Formation energy: theory against experiment

RuTi (Pm-3m). Calculations give -0.768 eV/atom with LDA. Measurements give -154 kJ/mol, or -0.7981 eV/atom (formation enthalpy, calorimetry) and -154 kJ/mol, or -0.798 eV per atom (formation enthalpy, by calorimetry).

downeyite (SeO2). Calculations give -0.949 eV/atom with LDA, -0.62 eV/atom with HSE06, -0.705 eV/atom with r2SCAN, -0.623 eV/atom with PBE0 and -0.683 eV/atom with PBE. In the lab it is -230 kJ/mol, or -0.795 eV/atom (formation enthalpy, 298 K), -225.4 kJ/mol, or -0.7787 eV/atom (formation enthalpy, 298 K), -226 kJ/mol, or -0.781 eV/atom (formation enthalpy) and -53.9 kcal/mol, or -0.779 eV/atom (formation enthalpy, 298 K).

cubic perovskite BaUO3. Calculations give -3.364 eV/atom with r2SCAN. In the lab it is -1690 kJ/mol, or -3.503 eV/atom (formation enthalpy, cubic, 298.15 K, derived from samples BaUO3.20 and BaUO3.06, solution calorimetry).

Ti5Si4 (P41212). Calculations give -0.795 eV/atom with MACE-MPA-0 (machine-learned potential), -0.86 eV/atom with HSE06, -0.819 eV/atom with r2SCAN, -0.867 eV/atom with PBEsol and -0.84 eV/atom with PET-MAD-S 1.6 (machine-learned potential). Experiment gives -707 kJ/mol, or -0.814 eV/atom (formation enthalpy, direct reaction calorimetry) and -683 kJ/mol, or -0.786 eV/atom (formation enthalpy, mass spectrometry).